Calculations on cubic CaNbOsGa intermetallic (F-43m) with GGA-PBEsol (remark: doubtful) yield a hole mass (harmonic mean over directions) of 0.861 m_e.
With r²SCAN+rVV10, we obtain for monoclinic Na3HoCl6 (sodium holmium chloride) (P21/c) a mean Bader basin volume (Na) of 9.5 Å³, a mean Bader basin volume (Ho) of 14.4 Å³ and a mean Bader basin volume (Cl) of 33.0 Å³.
With r²SCAN, we obtain for w-BN (P63mc) (-1% equibiaxial strain in (11-20)) a theoretical smallest direct gap of 8.940 eV. As measured, BN (hexagonal (h-BN), P63/mmc) has a smallest direct gap of 6.4 eV (film, 300 K, photocurrent spectroscopy).
With r²SCAN, we obtain for triclinic Cs2Mg(H2P2O7)2·2H2O (P-1) a bulk modulus of 25 GPa.
With r²SCAN, we obtain for rhombohedral Ca3Ni6GaB2 (calcium nickel gallium boride) (R-3m) a field gradient Vzz (Ni) of -1.52 ×10²¹ V/m², a field gradient's asymmetry (Ni) of 0.38, a quadrupole coupling size (Ni) of 5.95 MHz, a highest NQR line (Ni) of 3.04 MHz, a field gradient Vzz (Ga) of -1.60 ×10²¹ V/m² and a field gradient's asymmetry (Ga) of 0.00.
With PBEsol0, we obtain for β-MgMoO4 (-2.25% biaxial (001) strain at constant perpendicular cell length) a theoretical band gap of 6.0 eV. When MgMoO4 (C2/m) is measured, the optical gap is 4.97 eV (the energy at which the edge's Urbach tails converge, from 100 to 500 K, by optical absorption, on a single crystal).
With PET-OMat-S (machine-learned potential), we obtain for rhombohedral RuCo3Ge3Si (R3) a lowest optical phonon at the zone centre (negative if imaginary) of 129.7 cm⁻¹.
With optB88-vdW, we obtain for B2 CoGa (Pm-3m) (shear strain of +2.25% between the [001] and [110] directions) a lowest optical phonon at the zone centre (negative if imaginary) of 211.2 cm⁻¹.
With r²SCAN, we obtain for BiNiO3 (R3c) (+2% uniaxial strain along [0001]) a lattice constant a of 5.408 Å, a lattice constant c of 13.49 Å, a density of 9.203 g/cm³, a mean distance to the nearest neighbour of 2.016 Å, a shortest distance from Ni to its first shell of neighbours of 1.936 Å and a longest distance from Ni to its first shell of neighbours of 1.968 Å.
Calculations on tetragonal FeOs intermetallic (P4/nmm) with r²SCAN yield a volume of 13 Å³ per atom.
With GGA-PBEsol, we obtain for CaGe2Te3 (Immm) a lowest optical phonon at the zone centre (negative if imaginary) of -71.23 cm⁻¹.
Calculations on monoclinic K3GaS3 (potassium gallium sulfide) (P21/c) with r²SCAN+rVV10 yield a distance to the next valence band of 0.00 eV.
With MACE-MPA-0 (machine-learned potential), we obtain for orthorhombic Ba3SrBi2O (barium strontium bismuth oxide) (Immm) (remark: doubtful: the cell and its end members may not have kept one structure) an energy of mixing from Ba4Bi2O and Sr4Bi2O in the I4/mmm structure of -15.10 meV/atom.
Calculations on Al in dilute solid solution in cubic Ti3TaN4 (titanium tantalum nitride) (Pm-3m) with r²SCAN (remark: it replaces Ta) yield a heat of solution at saturation of 0.51 eV and a change of volume of -4.9 Å³ per solute atom.
Calculations on tetragonal BeMnSe2 (beryllium manganese selenide) (I-42d) with GGA-PBEsol yield a net moment of 0.0 μB per atom.
With r²SCAN, we obtain for tetragonal Sc2ZrRh intermetallic (P4/mmm) a plasma frequency of 3.33 eV, a rms Fermi velocity of 3.20 ×10⁵ m/s, a resistivity times mean free path of 15.4 ×10⁻¹⁶ Ω m², a lowest plasma frequency of 2.67 eV, a highest plasma frequency of 3.62 eV and a resistivity times mean free path along best axis of 13.9 ×10⁻¹⁶ Ω m².